Computed values

At the HSE level, tetragonal RbGaF4 in P4/mmm (remark: doubtful: two programs disagree under PBEsol) shows a V/N of 15.8 Å3/atom.
At the r²SCAN level, tetragonal ZrV2Ru3 in P4/mmm shows a V/N of 14.8 Å3/atom.
At the r2SCAN+rVV10 level, monoclinic RbGaGe4Se10 in Pc shows a V/N of 30.8 Å3/atom.
According to GGA-PBEsol, PbSiN2 in I-42d has a V/N of 13.5 Å3/atom.
According to r2SCAN+U, NiSc2IrO6 in P21/c has a V/N of 10.4 Å3/atom.
According to r2SCAN+rVV10, orthorhombic CsLi2I3 in Cmcm has a V/N of 37.6 Å3/atom.
According to r²SCAN, tetragonal Pd2AuAl in P4/mmm has a V/N of 15.1 Å3/atom.
At the r2SCAN+rVV10 level, CsCeTeCl2 in Cmcm shows a V/N of 38.1 Å3/atom.
At the GGA-PBEsol level, orthorhombic Fe5Ni6Al in Immm shows a V/N of 10.9 Å3/atom.
At the r²SCAN level, monoclinic LaSc2Co in C2/m shows a V/N of 24.1 Å3/atom.
In the lab, MoP (P-6m2) shows a volume of 14.35 Å³/atom (diffraction). According to TPSS, hexagonal molybdenum phosphide has a V/N of 14.4 Å3/atom.
According to r²SCAN, Ta2NbSe2S4 in Cm has a V/N of 21.7 Å3/atom.
At the r²SCAN level, tetragonal LaRh2Sn2 in I4/mmm shows a V/N of 22.2 Å3/atom.
According to r2SCAN+rVV10, monoclinic La4PdSe2S in P2/m has a V/N of 27.4 Å3/atom.
At the r²SCAN level, tetragonal MnPt6Sb in P4/mmm shows a V/N of 15.8 Å3/atom.
At the PBEsol+D3(BJ) level, orthorhombic Cs2P2SO5 in Imm2 shows a V/N of 21.2 Å3/atom.